DFT results

amorphous Ta0.7La0.3O2.2 on GaN | r2SCAN with hybrid band edges (remark: a learned potential made the glass) | valence band offset of GaN with respect to Ta0.7La0.3O2.2 0.978 eV
Ba2MgB2S6 [C2/m] | DFT (r2SCAN) | a-axis length 11.45 Å | unit-cell parameter b 6.448 Å | unit cell dimension c 7.674 Å | theoretical density 3.413 g/cm^3 | average distance from each atom to its closest neighbor 2.145 Å | β (conventional cell) 118.3 °
Ge2Sn2Sr [P-3m1] | DFT (r2SCAN) | mean atomic volume 28.1 Å^3/atom
Ti4IrAu [P4/mmm], (110) surface, 6.4 Å film | r2SCAN+SOC | density of states within about 0.2 eV of the Fermi energy 1.196 states/eV per atom
Ca3SSe2 [Immm], at 600 K | r2SCAN+rVV10 | median mean free path of heat carriers 20 nm | median heat-carrier speed 2.7 km/s | τ_median of heat-conducting phonons 7.6 ps
La2NiO4 [Cmce] | r2SCAN+U (remark: has imaginary modes; without LO-TO splitting) | highest phonon wavenumber at q = 0 (without LO–TO splitting) 691 1/cm
CuN3 [I41/amd], at 8 GPa | r2SCAN+rVV10 | a-axis length 7.213 Å | unit cell dimension c 5.964 Å | theoretical density 4.519 g/cm^3 | average distance from each atom to its closest neighbor 1.381 Å | shortest Cu–neighbor distance in the first coordination shell 1.968 Å | longest Cu–X distance (X = first-shell neighbor) 1.968 Å; vs experimental value: CuN3 (I41/a) at ambient pressure: density = 3.26 g/cm³
BiCl6Tl3 [P42/m] | r2SCAN+rVV10 | mean net atomic charge of Tl from Bader analysis 0.77 e | mean net atomic charge of Bi from Bader analysis 1.74 e | mean net atomic charge of Cl from Bader analysis -0.67 e
GeLi10P2S12 [P42mc] | DFT (PBEsol) | hole conductivity effective mass (directional harmonic mean) 2.111 m0
LaRhSi [P4/nmm] | DFT (PBEsol) | bulk modulus K 68 GPa
Rh4IrPd [P4/mmm] | DFT (r2SCAN) | rigidity modulus 143 GPa | elastic modulus 365 GPa | Poisson's ratio ν 0.28 | theoretical density 14 g/cm^3 | bulk modulus (K) 276 GPa | universal elastic anisotropy index 0.24
tetragonal BiOI(001)/cubic BaSnO3(100) | r2SCAN+rVV10 | work of separation 0.382 J/m² | smallest cross-interface atomic separation 3.24 Å | dipole potential step across the interface -0.754 eV
Sr3Ca2Al9 [R-3m] | DFT (r2SCAN) | elastic stiffness constant C11 99.6 GPa | elastic stiffness constant C12 24.9 GPa | elastic stiffness constant C13 21.8 GPa | elastic stiffness constant C33 102 GPa | elastic stiffness constant C44 35.5 GPa | elastic stiffness constant C14 6.0 GPa
Bi2CaHfO6 [R3], at 300 K | DFT (r2SCAN) | 50% thermal conductivity accumulation frequency at 100 nm grain size 44 1/cm | 90% thermal conductivity accumulation frequency at 100 nm grain size 210 1/cm
As2Fe4Zr [P42/mnm] | DFT (r2SCAN) | arsenic 4p occupation number per atom 3.9 | occupied As 4p band centre relative to EF -5.09 eV
BaBiMg2Sb [P3m1], at 600 K | r2SCAN+rVV10 | cubic anharmonic force as a percentage of the harmonic force at classical thermal displacements 29 | four-phonon share of heat-carrying phonon scattering in per cent 18 | percent of lattice heat conduction due to interband phonon tunneling 2
zircon-type ScVO4 [I41/amd] | DFT (r2SCAN) | conduction-band effective mass 1.11 m0
CsCdAsCl6 [P312] | r2SCAN+rVV10 | calculated direct band gap 3.90 eV
K2TiSb2Se6 [C2/m] | r2SCAN+rVV10 | mean atomic volume 28.8 Å^3/atom
C13H16Cl3NO7 [P-1] | r2SCAN+rVV10 | average volume of carbon atoms by Bader partitioning 7.0 Å3 | average volume of hydrogen atoms by Bader partitioning 6.0 Å3 | average volume of oxygen atoms by Bader partitioning 16.0 Å3 | average volume of nitrogen atoms by Bader partitioning 12.8 Å3 | average volume of chlorine atoms by Bader partitioning 28.2 Å3
Fr3LuO8P2 [P-3m1], Va(Fr), site 2d at 1/3 2/3 0.23 | r2SCAN with HSE06 band edges (remark: further charges may be stable) | 0–0 transition energy for electron capture starting from charge state 0 4.76 eV | relaxation energy E_rel (electron capture, initial charge 0) 1.33 eV | mean phonon energy Eph for capture of an electron by the 0 charge state 72 meV | lower bound on the electron–phonon coupling strength (Huang–Rhys S) for electron capture at defect charge 0 18.6 | classical electron capture barrier for charge state 0 2.20 eV | PL band maximum ħω_max for radiative capture of a CBM electron in charge state 0 3.43 eV
BiFrKNa [P-3m1] | r2SCAN+rVV10 | absolute value of the nuclear quadrupole coupling constant of bismuth 2.38 MHz | highest nuclear quadrupole resonance frequency of bismuth 0.397 MHz
Ni4Sc3Si4 [Immm] | DFT (r2SCAN) | theoretical density 5.16 g/cm^3 | energy above the lowest-energy combination of other phases -1 meV per atom | E_coh per atom 5.34 eV/atom | D(EF) 0.42 per eV per atom
zinc-blende gallium monoarsenide, free holes | r2SCAN with spin–orbit coupling (remark: The undoped crystal's own electrons and holes change the coefficient by 10 μV/K or more up to 10¹⁸ per cm³ at 900 K, and the second set's often at heavier doping and lower temperature too. Those values hang on the gap, and on giving electrons and holes the same relaxation time. r2SCAN usually makes a gap too narrow. HSE06 gives these bands a gap of 1.26 eV) | thermopower S with 1e+18 carriers/cm³ at 300 K 433 μV K⁻¹ | thermopower S with 1e+19 carriers/cm³ at 300 K 243 μV K⁻¹ | thermopower S with 1e+20 carriers/cm³ at 300 K 99 μV K⁻¹ | thermopower S with 1e+21 carriers/cm³ at 300 K 38 μV K⁻¹
NSnZr3 [Cmcm], C(N), 1 in 6 | MACE-MPA-0 (machine-learned potential) | substitutional energy 1.55 eV
C4H14F2N2O10P2U2 [P-1] | r2SCAN+rVV10 | bulk modulus K 24 GPa
La2CuFeO6 [C2/m] | r2SCAN+U | Cu magnetic moment -0.87 μ_B | Fe magnetic moment 3.75 μ_B
CaO4Y2 [Fd-3m] | a hybrid's calculation of manganese's light (HSE06 ΔSCF on r2SCAN+U's structure, scaled to measurement) | Mn²⁺ emission energy 2.54 eV
BaYb2CuO5 [Pnma] | r2SCAN+D3 | calculated energy band gap 0.28 eV
TiCo7 [P-6m2], +1.5% biaxial strain in the (0001) plane | MEAM (force field) | mean atomic volume 11.6 Å^3/atom
C3GeSn4 [I-42m] | DFT (PBEsol) | lowest zone-center optical phonon frequency (negative if imaginary) 92.96 1/cm
silver disilicate [P2/c] | DFT (r2SCAN) | calculated energy band gap 0.54 eV